First-principles data

pyrite-type GeO2 by HISS -> calculated minimum direct band gap 4.373 eV; vs experiment: GeO2 (rutile, P42/mnm): band gap 4.68 eV (10 K, optical absorption)
β-Zn2V2O7 by PBE0 -> calculated minimum direct band gap 4.419 eV
C5H8Se3 in C2/c, No. 15 by HSE06+D3 -> calculated minimum direct band gap 2.733 eV, direction-averaged hole mass m_h (harmonic mean) 2.310 m₀
Cs2RbAsF6 in Fm-3m by DFT (LDA) -> calculated minimum direct band gap 4.467 eV
CaBi2SnO6 in R3, No. 146 by DFT-HSE06 -> calculated minimum direct band gap 4.407 eV, isotropic shear modulus μ (Hill approximation) 29.29 GPa, polycrystalline Young's modulus (Hill) 75.55 GPa, C11 139.4 GPa, C12 81.27 GPa, C13 16.03 GPa
NaGaCl3Br in P1, No. 1, at the lattice parameters of AgGaCl3Br by DFT-HSE06 -> calculated minimum direct band gap 5.636 eV
C6H2F4 in P21/c, No. 14 by HSE06+D3(BJ) -> calculated minimum direct band gap 5.364 eV
In3Ga3As4P2 in P3m1 by PBE0 -> calculated minimum direct band gap 1.312 eV
Al3PAsSb in C2221, No. 20, under 3 GPa pressure by DFT-r2SCAN -> calculated minimum direct band gap 1.482 eV
MgZn2Te3 in Imm2 by DFT-HSE06 -> calculated minimum direct band gap 2.583 eV
RbIBr2 in R-3m by HSEsol -> calculated minimum direct band gap 3.209 eV, direction-averaged hole mass m_h (harmonic mean) 1.213 m₀, isotropic shear modulus μ (Hill approximation) 4.09 GPa, polycrystalline Young's modulus (Hill) 10.88 GPa, C11 17.15 GPa, C12 10.12 GPa
Cs2Na2Mg4SbAs3 in I4mm, -1.2% biaxial strain in the (001) plane by DFT-PBEsol -> calculated minimum direct band gap 0.943 eV
Ba3B2Ti3O12 in P-62m, No. 189, +1.6% equibiaxial strain in (0001) by HISS -> calculated minimum direct band gap 4.948 eV
Sr3Al3Ge2TaO14 in P321, No. 150 by WC -> calculated minimum direct band gap 4.168 eV
Mg3SnSi2O8 in C2/m, No. 12, +2% equibiaxial strain in (100) by DFT-HSE06 -> calculated minimum direct band gap 3.650 eV, strain energy 5.573 meV per atom, average in-plane stress (tensile positive) 3.874 GPa
USb2O6 in P-3m1, No. 164 by DD-RSH-CAM -> calculated minimum direct band gap 2.823 eV
Sc2Si2Se7 in C2/m, No. 12 by DFT-HSE06 -> calculated minimum direct band gap 1.804 eV
GeSi2 in I41/amd, No. 141, +2% axial strain along [100] at fixed cross-section by DFT-r2SCAN -> calculated minimum direct band gap 0.550 eV
Pb2Sn2S3Te in Amm2, No. 38 by DFT (LDA) -> calculated minimum direct band gap 0.607 eV
(11-20)-oriented Al4N3P surface in P3m1, No. 156, 4.9 Å thick by optB88-vdW -> calculated minimum direct band gap 1.709 eV
Al2Ge4O11 in P-1, No. 2, at the lattice parameters of Al2Si4O11 by HSE06+D3(BJ) -> calculated minimum direct band gap 4.282 eV
Ba3HfMn2O9 in P-3m1, No. 164, +4.5% [0001]/[11-20] shear strain by DFT-HSE06 -> calculated minimum direct band gap 2.581 eV, maximum spin magnetic moment on a single atom 2.935 Bohr magnetons
Na4RaP2 in R-3m, No. 166 by DFT-r2SCAN -> calculated minimum direct band gap 1.226 eV
Sc3AlGeO8 in Cm by DFT-HSE06 -> calculated minimum direct band gap 5.291 eV
AlSiSb in P3m1, No. 156, +3% equibiaxial strain in (11-20) by M06-2X -> calculated minimum direct band gap 2.175 eV
Y2SSeH2 in P-3m1, No. 164 by DFT-HSE06 -> calculated minimum direct band gap 2.817 eV
K2ThBr6 in P-31m, +1% uniaxial strain along [11-20] by HSEsol -> calculated minimum direct band gap 5.559 eV
B4P3Sb in Amm2, No. 38, uniaxially strained by +1.5% along [001] by DFT-HSE06 -> calculated minimum direct band gap 1.293 eV
Pb2MgSe3 in P-3m1 by DFT-PBEsol -> calculated minimum direct band gap 0.430 eV
In2Al5As4P3 in R3m by PBE0-1/3 -> calculated minimum direct band gap 3.039 eV
ZnHgTe2 in P3m1, No. 156 by DFT-HSE06 -> calculated minimum direct band gap 0.818 eV
Cd3HgS2Te2 in P3m1, No. 156 by HSEsol -> calculated minimum direct band gap 0.457 eV, direction-averaged hole mass m_h (harmonic mean) 0.193 m₀